Calculated properties

rhombohedral GaInN₂ (space group R3m, #160) | TASK | calculated lowest direct band-gap energy E_dir 0.928 eV [lab value: In0.5Ga0.5N (alloy, wurtzite, P63mc): band gap = 1.75 eV (film, 295 K, optical absorption)]
triclinic BrCl₃O₄Pb₄Sr₂ (space group P1, #1), (001) biaxial strain, ε = -1% | r²SCANh | calculated lowest direct band-gap energy E_dir 3.418 eV
rhombohedral Hf₂S₃Se (space group R3m, #160) | r²SCAN+D3(BJ) | calculated lowest direct band-gap energy E_dir 1.179 eV
orthorhombic Cd₃Mg₂S₄Se (space group Imm2, #44), (001) biaxial strain, ε = -0.75% | BLYP | calculated lowest direct band-gap energy E_dir 1.502 eV
tetragonal Cl₄Cs₂I₂Te (space group I4/mmm, #139), (101) surface plane, d_slab = 12.5 Å | HSE | calculated lowest direct band-gap energy E_dir 2.764 eV
BiGaO3 (space group Pcca) | GGA-PBEsol | calculated lowest direct band-gap energy E_dir 1.914 eV
orthorhombic Ga₃N₂P (space group Cmc2₁, #36) | HSE12s | calculated lowest direct band-gap energy E_dir 3.054 eV
orthorhombic In₅Sb₃Te₃ (space group Pmm2, #25) | rMS-RPBEl (remark: doubtful: the gap is so narrow that the bands may be crossed or inverted) | calculated lowest direct band-gap energy E_dir 0.074 eV
chalcopyrite silver aluminum selenide, -1% uniaxial strain parallel to [100] | PBEsol+D3(BJ) | calculated lowest direct band-gap energy E_dir 1.114 eV [lab value: unstrained AgAlSe2 (I-42d): band gap = 2.7 eV (powder, diffuse reflectance)]
cubic CaF₆MgRb₂ (space group Fm3̄m, #225), at p = 1.5 GPa | HSE | calculated lowest direct band-gap energy E_dir 9.255 eV
PbMg4Te3Se2 (space group C2/m) | HSE | calculated lowest direct band-gap energy E_dir 1.798 eV
AlNbO4 (space group F-43m), at 8 GPa | HSE | calculated lowest direct band-gap energy E_dir 6.664 eV
monoclinic MoO₆Pb₃ (space group C2/m, #12) | HSE12s | calculated lowest direct band-gap energy E_dir 2.065 eV | optical transition energy (median) 5.775 eV
CdSn5Se6 (space group C2/m), (010) surface, 18.8 Å film | HSE | calculated lowest direct band-gap energy E_dir 0.365 eV
RbKNaAs (space group P63mc), on the lattice of RbKNaSb | HSE | calculated lowest direct band-gap energy E_dir 0.407 eV | optical transition energy (median) 2.434 eV
orthorhombic CH₄N₂Se (space group P2₁2₁2, #18) | HSE06+D3(BJ) | calculated lowest direct band-gap energy E_dir 4.106 eV
cubic C₂N₄Si (space group Pn3̄m, #224) | DSH (remark: doubtful: the step to a band edge, which was taken from another method's bands, may not hold here) | calculated lowest direct band-gap energy E_dir 7.412 eV
rhombohedral Ba₂Br₆InK (space group R3, #146) | B1WC | calculated lowest direct band-gap energy E_dir 4.559 eV
cubic carbon diselenide (space group Pa3̄, #205), at p = 1 GPa | HSE | calculated lowest direct band-gap energy E_dir 3.088 eV | reciprocal of the direction-averaged inverse hole effective mass 0.924 m₀
CsRbInGaO4 (space group I-4), at 3 GPa | MN15-L | calculated lowest direct band-gap energy E_dir 3.144 eV
trigonal HfO₆ScTa (space group P3̄1c, #163), (0001) biaxial strain, ε = -0.75% | ωB97X | calculated lowest direct band-gap energy E_dir 10.67 eV
rhombohedral AlFe₄Ge₂V (space group R3̄m, #166) | HSE | calculated lowest direct band-gap energy E_dir 1.463 eV
B-vanadium pentoxide (space group C2/c, #15), shear strain of +4.5% between the [001] and [010] directions | evGW0@PBEsol | calculated lowest direct band-gap energy E_dir 3.351 eV [lab value: unstrained V2O5 (Pmmn): smallest direct gap = 2.3 eV (powder, diffuse reflectance)]
Ag4S3O3 (space group P1) | HSE | calculated lowest direct band-gap energy E_dir 0.945 eV
orthorhombic In₂O₅Pb₂ (space group Immm, #71) | GW (G₀W₀@HSE06) | calculated lowest direct band-gap energy E_dir 2.687 eV
trigonal AsLaO₆Pt (space group P312, #149), lattice parameters set to LaPtSbO₆ values | DFT-LDA | calculated lowest direct band-gap energy E_dir 2.237 eV
tetragonal AgNaS₄SnZn (space group I4̄, #82) | DD-r²SCANH+SOC | calculated lowest direct band-gap energy E_dir 2.499 eV
rhombohedral AsBGaP (space group R3m, #160) | M06-SX | calculated lowest direct band-gap energy E_dir 1.151 eV
SnO (space group Pmn21), -2% biaxial strain in the (001) plane | HSE | calculated lowest direct band-gap energy E_dir 2.533 eV [lab value: unstrained SnO (P4/nmm): smallest direct gap = 2.27 eV]
monoclinic H₈NC₃Cl (space group P2₁/c, #14), +1.2% uniaxial strain parallel to [010] | DD-RSH-CAM | calculated lowest direct band-gap energy E_dir 9.487 eV
Ruddlesden-Popper Ba2SnO4 (space group I4/mmm) | HSE | calculated lowest direct band-gap energy E_dir 4.793 eV
rhombohedral Mg₂Pb₃S₅ (space group R3̄m, #166), lattice parameters set to Pb₃Cd₂S₅ values | rSCAN | calculated lowest direct band-gap energy E_dir 1.369 eV